First-principles data

DFT (PBEsol) run on FeCo₂Rh (I-4m2) finished: volume = 11 Å³/atom
r2SCAN+rVV10 run on AsOF₃ (P1) finished: volume = 13 Å³/atom
r2SCAN+rVV10 run on C₁₂H₁₈N₄NiO₃ (P-1) finished: volume = 8 Å³/atom
DFT (PBEsol) run on YB₂C (Pmma) finished: volume = 11 Å³/atom
rev-vdW-DF2 run on WHfS2Se2 (P3m1) finished: volume = 21 Å³/atom
r2SCAN meta-GGA run on AgIn₀.₅Al₀.₅O₂ (R-3m), random solid solution finished: volume = 13 Å³/atom
LAK run on LiO (P-62m), P = 9 GPa finished: volume = 7 Å³/atom; vs experiment: LiO (P63/mmc) at ambient pressure: volume 8.37 Å³/atom (diffraction)
r2SCAN meta-GGA run on Sr₆In₂N (Fm-3m) finished: volume = 34 Å³/atom